formula & symmetry & case & measured & functional & remark & result \\
\hline
ordered Tl2Se0.5S0.5 & C2/m, monoclinic & - & - & DFT-HSE06 & - & calculated E_gap 0.00 eV \\
SmKF4 & Pnma, orthorhombic & temp. 300 K & - & DFT-r2SCAN & - & force from third-order IFCs as % of that from second-order IFCs at classical thermal displacements 19; four-phonon percentage of the total scattering rate of heat-carrying phonons 6; percent of lattice heat conduction due to interband phonon tunneling 12 \\
CaPdO(AsO4) & P-1 & - & - & DFT-r2SCAN & - & electron effective mass 0.71 m₀ \\
CrRbP2Se3S4 & C2, monoclinic & - & - & r²SCAN+rVV10 & - & hull distance 2 meV/atom; cohesive energy of the solid 3.56 eV atom⁻¹; mass per unit volume 3.32 g/cm³ \\
cubic cadmium selenide & F-43m, cubic & - & CdSe (F-43m): electron mass = 0.119 m_e (film, doped, 10.5 nm, 4.2 K, cyclotron resonance) & DFT (LDA) & - & electron effective mass 0.04 m₀ \\
SnInAu & P6_3mc, hexagonal & - & - & DFT-PBEsol & - & bulk resistivity at room temperature 20.6 μΩ-cm \\
Al2BaC2 & I4/mmm, tetragonal & - & - & DFT-HSE06 & - & calculated E_gap 0.88 eV \\
cadmium diarsenide (CdAs2) & P2_1/c, monoclinic & (100) face, 9.6 Å thick layer & - & DFT (LDA) & - & valence band maximum below the vacuum level 4.36 eV \\
A15 PtV3 & - & - & - & RPA@PBEsol & doubtful: it includes the strain energy of another functional's geometry & heat of formation -0.47 eV atom⁻¹ \\
AlPt2SrGe & P4/nmm, tetragonal & - & - & DFT-HSE06 & - & calculated E_gap 0.00 eV \\
Sc2Pt4GeSi & Amm2 & - & - & DFT-r2SCAN & metallic, and in good metals electrons carry most of the heat & ratio of bulk to shear moduli (K/G) 2.59; longitudinal acoustic velocity 4.70 km/s; transverse sound velocity 2.37 km/s; average elastic wave velocity v_m 2.66 km/s; T_Debye 313 K; minimum phonon thermal conductivity 0.82 W/(m·K) \\
Ru3Sr2O10 & P-1, triclinic & - & - & DFT-HSE06 & - & calculated direct band gap 1.23 eV \\